compound	space group	functional	result	experimental value
Li$_{2}$MnTiO$_{4}$	No. 119	r²SCAN+U	effective mass of holes in the a–b plane 5.3 m0; effective mass of holes in the c direction 13 m0	-
Sn$_{5}$F$_{12}$	No. 14	r2SCAN meta-GGA	hole mass 6° off [10$\bar{1}$] 1.5 m0; hole mass 12° off [101] 3.6 m0; m$_{h}$* along b 17 m0	-
2H delafossite CuAlO$_{2}$	-	r2SCAN meta-GGA	effective mass of holes in the a–b plane 2.7 m0; effective mass of holes in the c direction 7.0 m0	CuAlO2 (delafossite 3R, R-3m): hole mass 0.9 m_e (single crystal, in the basal plane, 300 K, ARPES), hole mass 0.6 m_e (single crystal, in the basal plane, 300 K, ARPES)
Rb$_{2}$LaUTe$_{4}$	No. 10	r²SCAN+rVV10	m$_{h}$* along b 1.9 m0; m* of holes at 4° from the a-axis 8.0 m0	-
CdAuO$_{2}$	No. 2	r2SCAN meta-GGA	hole effective mass at 12° from the normal to the ac plane 0.94 m0; m* of holes at 13° from the a-axis 1.7 m0; hole mass 17° off [10$\bar{1}$] 2.9 m0	-
BaAgInTe3	P21/m	r²SCAN+rVV10	m$_{h}$* along b 0.25 m0; effective mass of holes at 4° to the ab-plane normal 1.5 m0; m* of holes at 4° from the a-axis 7.6 m0	-
Bi₂Ag₂K₃Rb	Pm	r²SCAN+rVV10	hole effective mass perpendicular to the ab plane 1.9 m0; m$_{h}$* along b 2.0 m0; a-axis hole effective mass 3.1 m0	-
CaCoCmO$_{4}$	No. 107	r²SCAN+U	effective mass of holes in the a–b plane 3.4 m0; effective mass of holes in the c direction 4.4 m0	-
C$_{15}$H$_{9}$I$_{2}$N	No. 2	r²SCAN+rVV10	m* of holes at 3° from the a-axis 1.3 m0; hole mass 7° off [01$\bar{1}$] 7.1 m0; hole mass 18° off [111] 39 m0	-
MgGa2TiO6	R3	r2SCAN meta-GGA	effective mass of holes in the a–b plane 3.1 m0; effective mass of holes in the c direction 6.9 m0	-
Ho$_{3}$Tm$_{5}$N$_{8}$	No. 166	r2SCAN meta-GGA	effective mass of holes in the a–b plane 0.47 m0; effective mass of holes in the c direction 0.48 m0	-
Li(NH$_{3}$)I	No. 36	r²SCAN+rVV10	a-axis hole effective mass 1.2 m0; effective mass of holes in the c direction 3.8 m0; m$_{h}$* along b 11 m0	-
K2TcI4Cl2	C2/m	r²SCAN+rVV10	m$_{h}$* along b 0.53 m0; effective mass of holes in the c direction 0.67 m0; hole effective mass perpendicular to the bc plane 6.9 m0	-
RbCoBr$_{4}$	No. 141	r²SCAN+U+rVV10	effective mass of holes in the a–b plane 11 m0; effective mass of holes in the c direction 2.6 m0	-
C$_{21}$H$_{16}$N$_{2}$O	No. 9	r²SCAN+rVV10	m$_{h}$* along b 1.0 m0; effective mass of holes in the c direction 39 m0	-
BaAg$_{2}$IrF$_{8}$	No. 10	r2SCAN meta-GGA	hole effective mass along [101] 2.0 m0; m$_{h}$* along b 4.5 m0	-
weberite-type Dy$_{3}$TaO$_{7}$	No. 20	r2SCAN meta-GGA	a-axis hole effective mass 1.1 m0; m$_{h}$* along b 2.8 m0; effective mass of holes in the c direction 3.5 m0	-
KIrZnH$_{6}$	No. 149	r2SCAN meta-GGA	effective mass of holes in the a–b plane 1.1 m0; effective mass of holes in the c direction 3.9 m0	-
Sr$_{4}$SnTe$_{5}$	No. 79	r²SCAN+rVV10	effective mass of holes in the a–b plane 5.5 m0; effective mass of holes in the c direction 0.19 m0	-
lead barysilite (Pb$_{3}$Si$_{2}$O$_{7}$)	-	r2SCAN meta-GGA	effective mass of holes in the a–b plane 1.5 m0; effective mass of holes in the c direction 4.8 m0	-
Gd$_{3}$CuGeS$_{7}$	No. 173	r2SCAN meta-GGA	effective mass of holes in the a–b plane 1.1 m0; effective mass of holes in the c direction 4.3 m0	-
FrTlNiF$_{6}$	No. 74	r²SCAN+U	a-axis hole effective mass 1.9 m0	-
Sm$_{2}$GeB$_{2}$O$_{8}$	No. 60	r2SCAN meta-GGA	m$_{h}$* along b 4.8 m0; effective mass of holes in the c direction 6.9 m0; a-axis hole effective mass 18 m0	-
Sc$_{3}$PuS$_{6}$	No. 11	r2SCAN meta-GGA	m$_{h}$* along b 2.4 m0; hole effective mass at 12° from the normal to the bc plane 37 m0	-